As measured, Fe5PB2 (Cr5B3 type, I4/mcm, Z = 4, X-ray diffraction) is found to have a cell volume V of 310.5 Å³.

As measured, BH16AuC6N4F4 (C2/c, Z = 4, 90 K, diffraction) is found to have a cell volume V of 1196 Å³.

As measured, UGeO4 (I41/a, 24 atoms per cell, diffraction) is found to have a cell volume V of 290.2 Å³.

AlLi3N2 (distorted antifluorite superstructure (cI96), Ia-3, 96 atoms per cell) was studied experimentally, and its cell volume V equals 852 Å³.